{"formula": "Ag1 F4 Li1", "sg": "C2/c, no. 15", "xc": "DFT (r2SCAN)", "band-gap shift per unit pressure [meV/GPa]": -48.2, "calculated volumetric deformation potential of the energy gap [eV]": 1.86, "calculated logarithmic volume derivative of the minimum direct bandgap [eV]": 1.58, "bulk modulus (K) [GPa]": 38.5}
{"formula": "Co1 Cu2 F6", "sg": "C2/m, no. 12", "xc": "r2SCAN+U", "band-gap shift per unit pressure [meV/GPa]": -20.5, "calculated volumetric deformation potential of the energy gap [eV]": 1.24, "calculated logarithmic volume derivative of the minimum direct bandgap [eV]": 1.56, "d ln M/d ln V": 0.00, "bulk modulus (K) [GPa]": 60.3}
{"formula": "inverse spinel NiAl2O4", "sg": "Imma, no. 74", "xc": "r2SCAN+U", "band-gap shift per unit pressure [meV/GPa]": -3.2, "calculated volumetric deformation potential of the energy gap [eV]": 0.67, "calculated logarithmic volume derivative of the minimum direct bandgap [eV]": 0.71, "d ln M/d ln V": 0.06, "bulk modulus (K) [GPa]": 207}
{"formula": "Ir1 Te4 W1", "sg": "Cm, no. 8", "xc": "r2SCAN+rVV10", "band-gap shift per unit pressure [meV/GPa]": -186, "calculated volumetric deformation potential of the energy gap [eV]": 5.88, "calculated logarithmic volume derivative of the minimum direct bandgap [eV]": 5.74, "d ln M/d ln V": 0.49, "bulk modulus (K) [GPa]": 31.5}
{"formula": "In4 Te3", "sg": "Pnnm, no. 58", "xc": "r2SCAN+rVV10", "band-gap shift per unit pressure [meV/GPa]": -1.1, "calculated volumetric deformation potential of the energy gap [eV]": 0.03, "calculated logarithmic volume derivative of the minimum direct bandgap [eV]": 0.03, "bulk modulus (K) [GPa]": 29.5}
{"formula": "ahlfeldite (NiSeO3·2H2O)", "xc": "r2SCAN+U", "band-gap shift per unit pressure [meV/GPa]": 37.2, "calculated volumetric deformation potential of the energy gap [eV]": -1.96, "calculated logarithmic volume derivative of the minimum direct bandgap [eV]": -1.91, "d ln M/d ln V": 0.00, "bulk modulus (K) [GPa]": 52.7}
{"formula": "Mg6 Mn1 Se8", "sg": "Fm-3m, no. 225", "xc": "DFT (r2SCAN)", "band-gap shift per unit pressure [meV/GPa]": -22.5, "calculated volumetric deformation potential of the energy gap [eV]": 1.30, "calculated logarithmic volume derivative of the minimum direct bandgap [eV]": 0.97, "d ln M/d ln V": 0.34, "bulk modulus (K) [GPa]": 58.1}
{"formula": "Hg4 Mg1 S5", "sg": "P3m1, no. 156", "xc": "r2SCAN+rVV10", "band-gap shift per unit pressure [meV/GPa]": 15.9, "calculated volumetric deformation potential of the energy gap [eV]": -0.97, "calculated logarithmic volume derivative of the minimum direct bandgap [eV]": -0.97, "bulk modulus (K) [GPa]": 61.2}
{"formula": "Li4 Mo1 O5", "sg": "P-1, no. 2", "xc": "DFT (r2SCAN)", "band-gap shift per unit pressure [meV/GPa]": -7.8, "calculated volumetric deformation potential of the energy gap [eV]": 0.65, "calculated logarithmic volume derivative of the minimum direct bandgap [eV]": 0.29, "bulk modulus (K) [GPa]": 83.7}
{"formula": "C3H2K2O5", "sg": "P21/c, no. 14", "xc": "r2SCAN+rVV10", "band-gap shift per unit pressure [meV/GPa]": 5.4, "calculated volumetric deformation potential of the energy gap [eV]": -0.16, "calculated logarithmic volume derivative of the minimum direct bandgap [eV]": -0.28, "bulk modulus (K) [GPa]": 29.6}
{"formula": "diamond-cubic Ge", "sg": "Fd-3m, no. 227", "xc": "DFT (r2SCAN)", "band-gap shift per unit pressure [meV/GPa]": 135, "calculated volumetric deformation potential of the energy gap [eV]": -9.72, "calculated logarithmic volume derivative of the minimum direct bandgap [eV]": -9.72, "bulk modulus (K) [GPa]": 71.8, "measured": "pressure slope of the gap = 50 meV/GPa (diamond, 290 K), bulk modulus = 77.2 GPa (diamond, 298 K)"}
{"formula": "Al2 Ca2 O5", "sg": "Ima2, no. 46", "xc": "DFT (r2SCAN)", "band-gap shift per unit pressure [meV/GPa]": 28.6, "calculated volumetric deformation potential of the energy gap [eV]": -4.44, "calculated logarithmic volume derivative of the minimum direct bandgap [eV]": -4.44, "bulk modulus (K) [GPa]": 155}
{"formula": "Mg2 O4 Si1", "sg": "P-3m1, no. 164", "xc": "DFT (r2SCAN)", "band-gap shift per unit pressure [meV/GPa]": 58.5, "calculated volumetric deformation potential of the energy gap [eV]": -7.11, "calculated logarithmic volume derivative of the minimum direct bandgap [eV]": -7.11, "bulk modulus (K) [GPa]": 122, "measured": "Mg2 O4 Si1 (olivine, Pnma): bulk modulus = 129 GPa (298 K)"}
{"formula": "Ba4 Lu6 O13", "sg": "Iba2, no. 45", "xc": "DFT (r2SCAN)", "band-gap shift per unit pressure [meV/GPa]": -17.7, "calculated volumetric deformation potential of the energy gap [eV]": 1.90, "calculated logarithmic volume derivative of the minimum direct bandgap [eV]": 1.90, "bulk modulus (K) [GPa]": 107}
{"formula": "Na2Cu2Si4O11·2H2O", "sg": "P-1, no. 2", "xc": "DFT (r2SCAN)", "band-gap shift per unit pressure [meV/GPa]": 10.4, "calculated volumetric deformation potential of the energy gap [eV]": -0.69, "calculated logarithmic volume derivative of the minimum direct bandgap [eV]": -0.62, "d ln M/d ln V": -0.01, "bulk modulus (K) [GPa]": 66.1}
{"formula": "C5H11CuNO7S", "sg": "P21", "xc": "r2SCAN+rVV10", "band-gap shift per unit pressure [meV/GPa]": 20.8, "calculated volumetric deformation potential of the energy gap [eV]": -0.46, "calculated logarithmic volume derivative of the minimum direct bandgap [eV]": -0.53, "bulk modulus (K) [GPa]": 22.2}
{"formula": "F6 Si1 Tl2", "sg": "Fm-3m, no. 225", "xc": "DFT (r2SCAN)", "band-gap shift per unit pressure [meV/GPa]": -55.4, "calculated volumetric deformation potential of the energy gap [eV]": 1.42, "calculated logarithmic volume derivative of the minimum direct bandgap [eV]": 1.42, "bulk modulus (K) [GPa]": 25.7}
{"formula": "Ba2BiTaO6", "sg": "C2/m", "xc": "DFT (r2SCAN)", "band-gap shift per unit pressure [meV/GPa]": -26.8, "calculated volumetric deformation potential of the energy gap [eV]": 3.63, "calculated logarithmic volume derivative of the minimum direct bandgap [eV]": 3.61, "bulk modulus (K) [GPa]": 136}
{"formula": "SrSn5Se6", "sg": "C2/m", "xc": "r2SCAN+rVV10", "band-gap shift per unit pressure [meV/GPa]": -62.5, "calculated volumetric deformation potential of the energy gap [eV]": 3.33, "calculated logarithmic volume derivative of the minimum direct bandgap [eV]": 3.33, "bulk modulus (K) [GPa]": 53.3}
{"formula": "Sm2Ti2O5S2", "sg": "I4/mmm", "xc": "DFT (r2SCAN)", "remark": "4f levels left out", "band-gap shift per unit pressure [meV/GPa]": 2.6, "calculated volumetric deformation potential of the energy gap [eV]": -0.35, "calculated logarithmic volume derivative of the minimum direct bandgap [eV]": -0.35, "bulk modulus (K) [GPa]": 138}
{"formula": "Cs2MnP2O7", "sg": "Pnma", "xc": "r2SCAN+U", "band-gap shift per unit pressure [meV/GPa]": 36.5, "calculated volumetric deformation potential of the energy gap [eV]": -1.15, "calculated logarithmic volume derivative of the minimum direct bandgap [eV]": -1.16, "d ln M/d ln V": 0.01, "bulk modulus (K) [GPa]": 31.4}
{"formula": "Ta2Co2AlSb", "sg": "I-42d", "xc": "DFT (r2SCAN)", "band-gap shift per unit pressure [meV/GPa]": 2.4, "calculated volumetric deformation potential of the energy gap [eV]": -0.44, "calculated logarithmic volume derivative of the minimum direct bandgap [eV]": -0.44, "bulk modulus (K) [GPa]": 184}
{"formula": "KAgCO3", "sg": "Pcca", "xc": "DFT (r2SCAN)", "band-gap shift per unit pressure [meV/GPa]": 19.8, "calculated volumetric deformation potential of the energy gap [eV]": -0.72, "calculated logarithmic volume derivative of the minimum direct bandgap [eV]": -0.92, "bulk modulus (K) [GPa]": 36.3}
{"formula": "MgSiO3 orthopyroxene", "xc": "DFT (r2SCAN)", "band-gap shift per unit pressure [meV/GPa]": 36.4, "calculated volumetric deformation potential of the energy gap [eV]": -3.93, "calculated logarithmic volume derivative of the minimum direct bandgap [eV]": -3.93, "bulk modulus (K) [GPa]": 108, "measured": "bulk modulus = 107.6 GPa (Brillouin scattering)"}